According to r²SCAN with HSE06 band edges, a F-for-O substitution (F<sub>O</sub>) in Zn<sub>2</sub>GaO<sub>2</sub>N in No. 36 (in equilibrium with the host's decomposition products) has a defect formation enthalpy with the Fermi energy at midgap of -0.34 eV.
At the r²SCAN with HSE06 band edges level, CdZnGe2P4 in I-4 shows a p-type limit of E<sub>F</sub> − E<sub>V</sub> of 0.15 eV and an n-type doping limit below the CBM of 0.24 eV.
At the r²SCANh level, TlLa<sub>7</sub>GaAl<sub>7</sub>O<sub>24</sub> in No. 146 shows a net spin moment of 0.00 μB per atom.
At the GGA-PBEsol level, Sr<sub>4</sub>Sb<sub>2</sub>O in No. 107 (under uniaxial strain of -1% in the [001] direction) (remark: doubtful) shows an average electronic part of the relative permittivity of 8.752 and a directionally averaged long-wavelength refractive index of 2.958.
At the r²SCAN level, Sr4AlSi3 in Pmm2 shows a N_4d(E<sub>F</sub>) of Sr in states/(eV·Sr atom) of 0.26, a N_3p(E<sub>F</sub>) of Al in states/(eV·Al atom) of 0.49 and a N_3p(E<sub>F</sub>) of Si in states/(eV·Si atom) of 0.12.
According to r²SCAN + SOC, MgGa2S4 in C2/c has a SOC-corrected r2SCAN band gap of 2.65 eV.
At the r²SCAN level, ScTa<sub>2</sub>Ru in No. 71 shows a N(E<sub>F</sub>) of 0.70 per eV per atom.
At the r²SCAN+U level, V4O9 in Pnma shows a real part of the dielectric constant at a wavelength of 633 nm of 4.9 and an ε″(633 nm) of 1.8.
At the r²SCAN level, Ti<sub>3</sub>MoRh(110) surface in No. 107 shows a work function φ of 4.36 eV.
At the Ziman's formula (on r²SCAN's electron-phonon coupling, with PBEsol's spin-orbit correction) level, Hf<sub>3</sub>ZnN in No. 63 shows a (1/ρ)(dρ/dT) of the phonon-limited resistivity at room temperature in r2SCAN with any SOC correction of 0.366 % per K.
At the r²SCAN level, Ta3Si in I-4 shows a principal EFG component V<sub>zz</sub> at the Si site of 2.33 ×10²¹ V/m² and an EFG asymmetry parameter η at the Si site of 0.23.
According to GGA-PBEsol, GeS2 in P3121 has an incompressibility of 28 GPa. As measured, GeS2 (amorphous) has a bulk modulus of 13.5 GPa.
According to GGA-PBEsol, Ge<sub>3</sub>Si<sub>5</sub> in No. 160 (+1.6% [0001] uniaxial strain, lateral dimensions fixed) has a frequency of the lowest Γ-point optical mode (negative values denote imaginary frequencies) of 59.35 cm-1.
According to r²SCAN, RbAuSe in Cmcm has a volume per atom of 33.0 Å³ per atom. As measured, it has a volume of 31.76 Å³/atom (diffraction).
According to MACE-MPA-0 (machine-learned potential), Ti<sub>2</sub>TaMo<sub>2</sub> in No. 166 has an elastic stiffness c44 of 78.40 GPa, a Poisson's ratio (Voigt–Reuss–Hill average) of 0.343, a speed of sound (longitudinal, polycrystalline) of 5.418 km/s, a v<sub>t</sub> (polycrystal) of 2.649 km/s and an elastic Debye temperature θ<sub>D</sub> of 348.5 K.
At the r²SCAN level, RuSbO4 in #109 shows a C11 of 471 GPa, a C12 of 23.2 GPa, a C13 of 150 GPa, a C33 of 497 GPa, a C44 of 99.8 GPa and a C66 of 34.4 GPa.